Q: What does DFT (r2SCAN) give for tetragonal CaIrSi₃ in I4mm, no. 107?
A: The volume is 17.3 Å³ per atom.

Task: estimate the DFT (r2SCAN) result for cubic CuAl in Pm3̄m, no. 221.
Answer: volume 12.9 Å³ per atom
As measured, CuAl (C2/m) has a volume of 14.03 Å³/atom (diffraction).

Task: estimate the r2SCAN+rVV10 result for tetragonal Sr₂ZnGe₂OSe₆ in P4̄2₁m, no. 113.
Answer: volume 25.6 Å³ per atom

Q: What does r2SCANh give for orthorhombic BaHgS₂ in Pmc2₁, no. 26?
A: The volume is 28.4 Å³ per atom.
When BaHgS2 (Pmc21) is measured, the volume is 27.86 Å³/atom (296 K, diffraction).

Task: estimate the DFT (r2SCAN) result for Cs3Y(BO3)2 in P-3m1.
Answer: volume 17.6 Å³ per atom

Q: What does N12-SX give for cubic Be₄Te₃O in P4̄3m, no. 215?
A: The volume is 17.4 Å³ per atom.

Task: estimate the DFT (LDA) result for rhombohedral Bi₃InS₆ in R3m, no. 160 (external pressure of 0.5 GPa).
Answer: volume 23.5 Å³ per atom

Task: estimate the MACE-MPA-0 (machine-learned potential) result for monoclinic Au₆CuAl₂ in C2/m, no. 12.
Answer: volume 16.9 Å³ per atom